Computed values

r²SCAN predicts that Mg3Au2Al5 (C2/c) has a magnetic moment of 0.0 Bohr magnetons per atom.

r²SCAN gives the pyrite-type silicon diphosphide (100) surface (P termination above Si) a work function φ of 5.1 eV.

r²SCAN predicts that the V_Al (q = 0) defect in Al2CoFe4 (R-3m, #166) (under aluminum-rich conditions) (remark: ends as Co on Al's site beside a vacancy of Co) has a ΔE_f without atomic relaxation of 3.45 eV and a total moment difference (final − initial) of 2.3 μ_B.

When Bi2Te2Se (R-3m) is measured, the density is 8.08 g/cm³ (kawazulite, calculated from X-ray cell). r2SCAN+rVV10 predicts that kawazulite (Bi2Te2Se) has a mass density of 7.52 g/cm3, an E_compound − E_competing phases of -12 meV atom⁻¹ and a cohesive energy of the solid of 2.88 eV atom⁻¹.

r²SCAN predicts that Al4InLa5 (P4/mmm, #123) has a bulk modulus B of 51 GPa.

r²SCAN gives Ba6Au3In (P21/m) a calculated band gap of 0.0 eV.

As measured, Cu2C4N2H4SI2 (P-1) has a volume of 14.97 Å³/atom (100 K, diffraction). r2SCAN+rVV10 predicts that Cu2C4N2H4SI2 (P-1, #2) has a volume of 15 Å³/atom.

r²SCAN predicts that Sr3V2O3S4 (P63) (at 300 K) has a lattice thermal conductivity of 1.4 W m⁻¹ K⁻¹, a monoisotopic lattice thermal conductivity of 1.4 W m⁻¹ K⁻¹, a lattice thermal conductivity at a crystallite size of 100 nm of 1.1 W m⁻¹ K⁻¹, a lattice thermal diffusivity α_L of 0.78 mm²/s, a volumetric heat capacity at constant volume of 1.79 MJ/(m³ K) and an anharmonic linewidth/frequency (heat-capacity-weighted, %) of 2.7.